{"formula": "Sr3Au2Mg2P4", "sg": "P-3m1", "case": "keeping the Sr3Ag2Mg2P4 lattice", "xc": "HSE06 hybrid DFT", "lowest zone-center optical phonon frequency (negative if imaginary) [cm^-1]": 45.54}
{"formula": "Y2Sc2Sn2N", "sg": "I4/mmm", "xc": "r2SCAN meta-GGA", "avg. Im ε_inter for λ from 800 to 2500 nm": 19}
{"formula": "Ti3Ni3Rh", "sg": "P63/m", "xc": "r2SCAN meta-GGA", "interband contribution to ε2 at 0.5 eV": 57, "interband contribution to ε2 at 0.75 eV": 42, "interband contribution to ε2 at 1 eV": 33, "interband contribution to ε2 at 1.25 eV": 32, "interband contribution to ε2 at 1.5 eV": 31, "interband contribution to ε2 at 2 eV": 30}
{"formula": "Sn3Ge8Pb", "sg": "P3m1", "case": "-2.25% biaxial strain in the (11-20) plane, other dimensions held", "xc": "DFT (PBEsol)", "lowest zone-center optical phonon frequency (negative if imaginary) [cm^-1]": 20.51}
{"formula": "PtInGe", "sg": "C2/m", "xc": "r2SCAN meta-GGA", "unscreened Drude plasma frequency ħω_p [eV]": 5.58, "lowest of the three principal unscreened plasma energies [eV]": 4.56, "energy of the lowest-lying plasmon [eV]": 14.58, "plasmonic quality factor −ε1/ε2 at 633 nm": 0.07, "opaque-surface solar absorptance α_sol [%]": 40, "daylight transmittance of a 10 nm film [%]": 22}
{"formula": "Lu2Si2O7", "sg": "C2/m", "case": "temperature: 300", "xc": "Boltzmann equation in r2SCAN", "directionally averaged lattice thermal conductivity κL at room temperature from the r2SCAN phonon BTE [W/mK]": 9.02, "lowest directional κL at room temperature (r2SCAN) [W/mK]": 6.90, "lattice thermal conductivity anisotropy ratio κ_max/κ_min at room temperature (BTE, r2SCAN)": 1.62, "average phonon broadening relative to mode frequency at room temperature from the BTE with the r2SCAN functional [%]": 1.63, "r2SCAN BTE coherent share of κ_lat at room temperature [%]": 2.48, "measured": "thermal conductivity 4.4 W/(m K) (295 K)"}
{"formula": "MnPt5", "sg": "Cmmm", "xc": "r2SCAN meta-GGA", "compression modulus [GPa]": 239}
{"formula": "Nb4InC2Se", "sg": "P-6m2", "xc": "r2SCAN meta-GGA", "stiffness coefficient c11 [GPa]": 288, "stiffness coefficient c12 [GPa]": 78.8, "stiffness coefficient c13 [GPa]": 136, "stiffness coefficient c33 [GPa]": 289, "stiffness coefficient c44 [GPa]": 113}
{"formula": "Mn2RhPt", "sg": "Pmmm", "case": "(012) slab", "xc": "r2SCAN meta-GGA", "vacuum work function [eV]": 4.70}
{"formula": "SiCl4", "sg": "I-42m", "xc": "HSE06+BSE", "lowest direct exciton binding energy [eV]": 2.877, "energy of the first bright exciton [eV]": 5.519, "real part of the complex refractive index at 589 nm with excitonic effects": 1.665}
{"formula": "LaMg5Cu2", "sg": "Immm", "xc": "r2SCAN meta-GGA", "compression modulus [GPa]": 51}
{"formula": "Ag4Zn2Si2SeSTe6", "sg": "P1", "xc": "HSE06 hybrid DFT", "calculated direct band gap [eV]": 0.839}
{"formula": "MoVS2Se2", "sg": "P3m1", "xc": "r2SCAN+D3(BJ)", "a [Å]": 3.240, "unit cell dimension c [Å]": 12.51, "D_calc [g/cm^3]": 5.390, "average nearest-neighbor distance [Å]": 2.421, "minimum first-shell distance around Se [Å]": 2.485, "largest Se–ligand distance in the first coordination shell [Å]": 2.521}
{"formula": "Ta2PdSe4S2", "sg": "C2/m", "xc": "r2SCAN+rVV10", "unscreened Drude plasma frequency ħω_p [eV]": 1.74, "lowest of the three principal unscreened plasma energies [eV]": 0.26, "energy of the lowest-lying plasmon [eV]": 20.84, "opaque-surface solar absorptance α_sol [%]": 64, "daylight transmittance of a 10 nm film [%]": 41, "width of the hyperbolic region [eV]": 0.35}
{"formula": "BaInGaO4", "sg": "Imma", "xc": "HSE06 hybrid DFT", "formation energy per atom [eV atom⁻¹]": -1.97}
{"formula": "Pt2Sc2O7", "sg": "Fd-3m", "case": "free carriers (electrons)", "xc": "r2SCAN + SOC", "Seebeck coefficient (1e+18 cm⁻³ doping, 900 K) [μV/K]": -702, "Seebeck coefficient (1e+19 cm⁻³ doping, 900 K) [μV/K]": -503, "Seebeck coefficient (1e+20 cm⁻³ doping, 900 K) [μV/K]": -307, "Seebeck coefficient (1e+21 cm⁻³ doping, 900 K) [μV/K]": -128}
{"formula": "LaSiBO5", "sg": "P31", "case": "at T = 600 K", "xc": "r2SCAN meta-GGA", "median phonon mean free path for heat conduction [nm]": 13, "median velocity of the phonons responsible for heat conduction [km s⁻¹]": 3.2, "median τph (heat carriers) [ps]": 3.4}
{"formula": "CdIn2SnAs4", "sg": "I-42m", "xc": "r2SCAN+rVV10", "net magnetic moment μ [μ_B/atom]": 0.00}
{"formula": "Fe2InBr8", "sg": "Cm", "xc": "r2SCAN+U+rVV10", "Neel temperature [K]": 28, "TMF [K]": 39, "TCW [K]": -17, "spin-wave bandwidth [meV]": 5.4, "speed of the fastest magnons [km s⁻¹]": 2.6, "spin-wave velocity along the slowest direction [km s⁻¹]": 1.5}
{"formula": "MgAl2Se4", "sg": "I-4", "case": "holes", "xc": "r2SCAN + SOC", "Seebeck coefficient (1e+18 cm⁻³ doping, 600 K) [μV/K]": 774, "Seebeck coefficient (1e+19 cm⁻³ doping, 600 K) [μV/K]": 575, "Seebeck coefficient (1e+20 cm⁻³ doping, 600 K) [μV/K]": 378, "Seebeck coefficient (1e+21 cm⁻³ doping, 600 K) [μV/K]": 191}
{"formula": "Au in contact with Cd2SeTe(001)", "xc": "r2SCAN with HSE06 band edges", "remark": "this method failed a lab check: a barrier's change between two contacts on one III–V crystal; this method failed a lab check: a barrier's change between two nitrides or other such compounds on Si or Ge", "electron injection barrier [eV]": 0.21, "hole injection barrier [eV]": 0.88}
{"formula": "Pd6Ga6AlCd2", "sg": "R-3", "xc": "optPBE-vdW", "cell volume per atom [Å3/atom]": 17.9}
{"formula": "2H delafossite AgCoO2", "case": "O_i", "xc": "r2SCAN with HSE06 band edges", "remark": "further charges may be stable", "(0/-1) CTL above the VBM [eV]": 2.43, "(0/-1) CTL below the CBM [eV]": 0.34}
{"formula": "BaPr2ZnO5", "sg": "I4/mcm", "case": "at 300 K", "xc": "r2SCAN meta-GGA", "frequency below which phonons contribute 50% of κL [cm^-1]": 55, "frequency below which phonons contribute 90% of κL [cm^-1]": 208}
{"formula": "MoTe2 monolayer/Ti(11-20)", "xc": "r2SCAN+rVV10 with HSE06 band edges", "remark": "the sheet didn't stay whole; this method failed a lab check: a barrier's change between two contacts, against spectra", "electron injection barrier [eV]": 0.891, "hole injection barrier [eV]": 0.485}
{"formula": "Ti4NbIr3", "sg": "Pmmm", "xc": "r2SCAN meta-GGA", "real part of the relative permittivity at 633 nm": -3.2, "absorptive part ε2 of the complex permittivity for 633 nm light": 33}
{"formula": "elpasolite Cs2LiGdBr6", "xc": "r2SCAN+rVV10", "average spin moment per Gd atom including induced moments [μB]": 7}
{"formula": "AuIn5Se8", "sg": "F-43m", "xc": "HSE06 hybrid DFT", "calculated band gap [eV]": 0.00}
{"formula": "CaCu2GeSe4", "sg": "I-42m", "xc": "r2SCAN meta-GGA", "electron effective mass [m₀]": 0.20}
{"formula": "ordered Hf0.25Ti0.75Si", "sg": "Pm", "xc": "r2SCAN meta-GGA", "interband contribution to ε2 at 3 eV": 13, "interband contribution to ε2 at 5 eV": 12}
{"formula": "Ba3Pd2Sn7", "sg": "Cmmm", "xc": "r2SCAN meta-GGA", "calculated band gap [eV]": 0.00}
{"formula": "Ca(SCN)2", "sg": "C2/c", "case": "N on S's site", "xc": "r2SCAN with HSE06 band edges", "E_ZPL (electron capture, initial charge 0) [eV]": 3.19, "lattice relaxation energy for electron capture by the 0 charge state [eV]": 1.02, "average vibrational quantum for electron capture by a centre of charge 0 [meV]": 35, "lower bound on the electron–phonon coupling strength (Huang–Rhys S) for electron capture at defect charge 0": 28.9, "Eem (radiative e⁻ capture, initial charge 0) [eV]": 2.17}